crystal  symmetry  system  observed  method  remark  result
ZrNiCuAl  P63mc  -  -  r²SCAN  -  first-neighbor distance r(Ni–Al) 2.46 Å; first-neighbor distance r(Cu–Al) 2.52 Å; first-neighbor distance r(Zr–Cu) 2.66 Å
SrAg6Sn6  Immm  -  -  r²SCAN  -  worst-axis ρ0λ 24.0 ×10⁻¹⁶ Ω m²
La2Ir5Ga4 intermetallic  Fmmm  -  -  r²SCAN  -  elastic constant C44 52.3 GPa; elastic constant C55 64.0 GPa; elastic constant C66 52.4 GPa
Al2 As4 In5 P3  R3m  +2.25% [1-100]/[0001] shear strain  -  PET-MAD-S 1.6 (machine-learned potential)  -  lowest q = 0 optical phonon frequency ν_opt (minus sign if imaginary) 28.42 cm⁻¹
sodium magnesium iron oxide (Na3Mg2FeO6)  C2/m  -  -  r²SCAN + SOC  -  spin magnetization μ₀M 0.28 T
Ca2PdPtZn intermetallic  Imm2  -  -  r²SCAN  -  average Bader volume of Ca 14.2 Å^3; average Bader volume of Pd 26.8 Å^3; average Bader volume of Pt 30.5 Å^3; average Bader volume of Zn 19.4 Å^3
TiAu2 intermetallic  I4/mmm  -  volume = 16.74 Å³/atom (diffraction)  r²SCAN  -  volume 17 Å^3/atom
orthorhombic Y3Ge4(001)/rock-salt MgO(100) stack  -  -  -  r²SCAN+rVV10 with HSE06 band edges  this method failed a lab check: a barrier's change between two metals on one substrate  Ec − EF at the interface 2.28 eV; EF − Ev at the interface 4.41 eV